Calculated properties

With TM, we obtain for a substitutional lead impurity at the aluminum site (PbAl) (site 2 of 6) in Al$_{6}$InYN$_{8}$ in No. 6 (1 in 12) a calculated widest gap near the Fermi level of 1.004 eV and a calculated gap between filled and empty levels of 0.000 eV.
Calculations on a substitutional tin impurity at the indium site (SnIn) in ordered In$_{0.4}$Al$_{0.6}$P in No. 5 (1 in 6) with HSE06 yield a calculated widest gap near the Fermi level of 2.107 eV and a calculated gap between filled and empty levels of 0.000 eV.
With HSE06, we obtain for a substitutional sodium impurity at the rubidium site (NaRb) in alpha-rubidium azide (1 in 8) a calculated widest gap near the Fermi level of 5.444 eV and a calculated gap between filled and empty levels of 5.444 eV.
With r2SCAN, we obtain for a neutral Mg vacancy in MgP2 in Pna21 (48-atom cell) a calculated widest gap near the Fermi level of 1.322 eV and a calculated gap between filled and empty levels of 0.027 eV.
With r2SCAN50, we obtain for ZrHf$_{3}$Sr$_{4}$O$_{12}$ in No. 2 a calculated widest gap near the Fermi level of 9.110 eV and a calculated gap between filled and empty levels of 9.110 eV.
Calculations on a substitutional lithium impurity at the tin site (LiSn) in Sn$_{3}$BaO$_{4}$ in No. 190 (1 in 12) with HSE06 yield a calculated widest gap near the Fermi level of 2.513 eV and a calculated gap between filled and empty levels of 0.000 eV.
With revM06, we obtain for Cl substituting for Se (6-fold site) in K2PbZrSe4 in P2/m (1 in 16) (remark: doubtful: a hybrid seldom loses a moment, so this one has probably kept a false state from its start) a calculated widest gap near the Fermi level of 1.797 eV, a calculated gap between filled and empty levels of 0.000 eV, a net spin moment of the cell of 0.000 μB and a largest spin moment on one atom of 0.000 μB.
With r2SCAN, we obtain for a substitutional cadmium impurity at the magnesium site (CdMg) in chalcopyrite magnesium silicon arsenide (1 in 10) a calculated widest gap near the Fermi level of 1.520 eV and a calculated gap between filled and empty levels of 1.520 eV. In experiments on undoped MgSiAs2 (I-42d), the band gap is 1.83 eV.
With HSE06, we obtain for Ga3AlN4 in Pmm2 a calculated widest gap near the Fermi level of 3.545 eV and a calculated gap between filled and empty levels of 3.545 eV. When Al0.25Ga0.75N (alloy) is measured, the optical gap is 4.2 eV (film, nanostructure, 10 K, approximate absorption edge, waveguide layer in GaN quantum dot heterostructure, photoluminescence excitation).
Calculations on a substitutional selenium impurity at the tellurium site (SeTe) (site 1 of 3) in ordered Mg$_{0.2}$Zn$_{0.8}$Te in No. 119 (1 in 25) with PBEsol+D3 yield a calculated widest gap near the Fermi level of 1.433 eV and a calculated gap between filled and empty levels of 1.433 eV.
With HSE06, we obtain for a substitutional iridium impurity at the germanium site (IrGe) (site 5 of 6) in germanium(IV) sulfide (GeS$_{2}$) in No. 7 (1 in 12) (remark: doubtful) a calculated widest gap near the Fermi level of 1.270 eV. As measured, undoped GeS2 (amorphous) has an optical gap of 3.07 eV (298 K, Tauc gap).
With B3LYP, we obtain for a substitutional antimony impurity at the cadmium site (SbCd) in Zn$_{4}$CdSeTe$_{4}$ in No. 8 (1 in 5) (remark: doubtful) a calculated widest gap near the Fermi level of 1.343 eV.
With r2SCAN+rVV10, we obtain for ordered WS$_{1.75}$Te$_{0.25}$ in No. 6 a calculated widest gap near the Fermi level of 0.925 eV and a calculated gap between filled and empty levels of 0.925 eV.
Calculations on a neutral Se vacancy (site 2 of 2) in Pb3S2Se in Cm (36-atom cell) with DD-r2SCANH yield a calculated widest gap near the Fermi level of 0.661 eV and a calculated gap between filled and empty levels of 0.441 eV.
With DD-PBE0, we obtain for a substitutional indium impurity at the strontium site (InSr) in SZO (SrZrO$_{3}$) in No. 62 (1 in 8) a calculated widest gap near the Fermi level of 2.450 eV, a calculated gap between filled and empty levels of 2.123 eV, a net spin moment of the cell of 1 μB and a largest spin moment on one atom of 0.234 μB.
Calculations on a substitutional arsenic impurity at the niobium site (AsNb) in fergusonite lanthanum niobate in No. 15 (1 in 4) with HSE06 yield a calculated widest gap near the Fermi level of 5.927 eV and a calculated gap between filled and empty levels of 5.927 eV. In experiments on LaNbO4 (C2/c), the optical gap is 4.35 eV (from a fit that allows for excitons, at an unstated temperature, by diffuse reflectance, on a powder).
With DSH, we obtain for ThRb$_{2}$Cl$_{2}$I$_{4}$ in No. 12 a calculated widest gap near the Fermi level of 5.384 eV and a calculated gap between filled and empty levels of 5.384 eV.
Calculations on P substituting for S (site 1 of 6) in PbCd5S6 in Pm (1 in 12) with HSE06 yield a calculated widest gap near the Fermi level of 1.329 eV, a calculated gap between filled and empty levels of 0.000 eV, a net spin moment of the cell of 1 μB and a largest spin moment on one atom of 0.130 μB.
Calculations on a neutral nitrogen-site vacancy (VN) (next to 3 Al and 1 In) in Al$_{2}$InScN$_{4}$ in No. 156 (32-atom cell) with HSEsol (remark: doubtful) yield a calculated widest gap near the Fermi level of 2.125 eV, a net spin moment of the cell of 0.500 μB and a largest spin moment on one atom of 0.034 μB.
Calculations on Sc2S3 in P-1 with HISS yield a calculated widest gap near the Fermi level of 2.751 eV and a calculated gap between filled and empty levels of 2.751 eV. When Sc2S3 (Fddd) is measured, the band gap is 2.8 eV.
With HSE06, we obtain for Bi$_{2}$MnMgS$_{4}$Cl$_{2}$ in No. 12 (remark: not the ground state) a calculated widest gap near the Fermi level of 2.383 eV, a calculated gap between filled and empty levels of 2.383 eV and a largest spin moment on one atom of 4.548 μB.
With TASK, we obtain for a neutral titanium-on-magnesium antisite defect (TiMg) in TiAg$_{2}$MgSe$_{4}$ in No. 82 (32-atom cell) a calculated widest gap near the Fermi level of 1.144 eV and a calculated gap between filled and empty levels of 0.204 eV.
Calculations on a substitutional germanium impurity at the phosphorus site (GeP) (site 1 of 3) in Ga$_{7}$P$_{3}$As$_{2}$Sb$_{2}$ in No. 8 (1 in 9) with HSE06 yield a calculated widest gap near the Fermi level of 0.416 eV and a calculated gap between filled and empty levels of 0.000 eV.
With r2SCAN+SOC, we obtain for a substitutional nitrogen impurity at the oxygen site (NO) (site 1 of 2) in YbK$_{2}$CsP$_{2}$O$_{8}$ in No. 164 (1 in 16) (remark: 4f levels left out; 4f moments left out) a calculated widest gap near the Fermi level of 4.161 eV and a calculated gap between filled and empty levels of 0.026 eV.
Calculations on a substitutional sulfur impurity at the oxygen site (SO) (3-fold site) in AlLiSi$_{2}$O$_{6}$ in No. 21 (1 in 18) with HSE06 yield a calculated widest gap near the Fermi level of 5.878 eV and a calculated gap between filled and empty levels of 5.878 eV.
With LAK, we obtain for calcium metagermanate (CaGeO$_{3}$) in No. 148 a calculated widest gap near the Fermi level of 4.878 eV and a calculated gap between filled and empty levels of 4.878 eV.
Calculations on a substitutional zirconium impurity at the titanium site (ZrTi) in TiLi$_{2}$TeO$_{6}$ in No. 146 (1 in 4) with r2SCAN+SOC yield a calculated widest gap near the Fermi level of 2.937 eV and a calculated gap between filled and empty levels of 2.937 eV. As measured, undoped TiLi2TeO6 (Pnn2) has a band gap of 3.67 eV.
With HSEsol, we obtain for a neutral oxygen-site vacancy (VO) (7-fold site) in FeCs$_{4}$O$_{3}$ in No. 2 (32-atom cell) (remark: doubtful: the moment doesn't fit the electron count, so bands are partly filled on this k-mesh) a calculated widest gap near the Fermi level of 1.333 eV, a calculated gap between filled and empty levels of 0.000 eV, a net spin moment of the cell of 15 μB and a largest spin moment on one atom of 3.384 μB.
With HSE06, we obtain for a substitutional molybdenum impurity at the titanium site (MoTi) in BTO (BaTiO$_{3}$) in No. 38 (1 in 8) a calculated widest gap near the Fermi level of 1.740 eV, a calculated gap between filled and empty levels of 1.038 eV, a net spin moment of the cell of 2 μB and a largest spin moment on one atom of 1.150 μB. Experiment gives undoped BaTiO3 (perovskite, P4mm) a band gap of 3.3 eV (approximate).
With HSE06, we obtain for a substitutional zinc impurity at the aluminum site (ZnAl) (next to 4 As) in Al$_{3}$As$_{2}$Sb in No. 31 (8.33% Zn) (remark: doubtful: the run may have ended in a false, metastable or unconverged electronic or spin state) a calculated widest gap near the Fermi level of 1.030 eV.
Calculations on a substitutional chlorine impurity at the selenium site (ClSe) (next to 3 Cd and 1 Zn) in ZnCd$_{3}$Se$_{2}$Te$_{2}$ in No. 6 (1 in 8) with TM yield a calculated widest gap near the Fermi level of 0.604 eV and a calculated gap between filled and empty levels of 0.000 eV.
With RS-DDH, we obtain for a substitutional bromine impurity at the tellurium site (BrTe) (site 2 of 5) in Mo$_{3}$WSe$_{3}$Te$_{5}$ in No. 1 (1 in 10) a calculated widest gap near the Fermi level of 0.432 eV, a calculated gap between filled and empty levels of 0.000 eV, a net spin moment of the cell of 1 μB and a largest spin moment on one atom of 0.311 μB.